## Ba2SrO3 (Immm), -3% uniaxial strain along [010]
r²SCAN results
minimum optical phonon frequency ω_min at the Γ point (imaginary modes negative): 59.99 cm⁻¹
mean high-frequency relative permittivity: 3.808
direction-averaged n(0): 1.951

## ScInO3 (R-3), holes
HSE06+SOC results
Seebeck coefficient S at T = 600 K and doping concentration 1e+18 cm⁻³: 849 uV/K
Seebeck coefficient S at T = 600 K and doping concentration 1e+19 cm⁻³: 651 uV/K
Seebeck coefficient S at T = 600 K and doping concentration 1e+20 cm⁻³: 453 uV/K
Seebeck coefficient S at T = 600 K and doping concentration 1e+21 cm⁻³: 256 uV/K

## Ba1 Mn1 O6 Pu1 (P3̄1c, trigonal)
r²SCAN+U results
Js: 0.42 T

## chalcopyrite BeGeP₂
an optimally tuned hybrid with spin-orbit coupling results
calculated band gap: 1.63 eV

## melilite-type Ba₂MgGe₂O₇, small electron polaron
r²SCAN results
self-trapping energy: 0.24 eV
depth of the level below the bottom of the conduction band: 2.33 eV
energy cost of the lattice distortion: 2.09 eV

## Nb2 Pd1 Sn2 (I4/mmm, tetragonal)
r²SCAN results
ΔHf: -0.19 eV/atom

## Cu1 Ga4 Ir1 Sr2 (Amm2, orthorhombic)
r²SCAN results
ΔHf: -0.51 eV/atom

## PtSeTe (P-3m1), -0.75% uniaxial strain along [1-100]
HSE06+D3(BJ) results
remark: without LO-TO splitting
top zone-centre optical mode: 227 cm⁻¹

## Ba1 Mg4 Sn8 (I4/mmm, tetragonal)
r²SCAN results
interband ε2 at 0.5 eV: 152
interband ε2 at 0.75 eV: 79
interband ε2 at 1 eV: 56
interband ε2 at 1.25 eV: 49
interband ε2 at 1.5 eV: 37
interband ε2 at 2 eV: 25

## vacancy-ordered double perovskite cesium hexachloroplatinate (Fm3̄m, cubic)
GW (G₀W₀@r²SCAN) results
calculated lowest direct bandgap: 4.48 eV
quasi-particle pole strength at the valence band top: 0.78
Z_CBM: 0.80
bandgap calculated with spin–orbit coupling (SOC): 4.32 eV
calculated SOC-corrected minimum direct gap: 4.32 eV
experimental value: optical gap 2.16 eV (powder)

## La2In2Si (Cmcm)
r²SCAN results
logarithmic volume derivative of the magnetic moment: -0.53
inverse volume compressibility: 62.8 GPa

## Co4 Ni3 (100) surface (Immm, orthorhombic), 3.6 Å film
r²SCAN results
total magnetic moment per atom: 1.53 μB per atom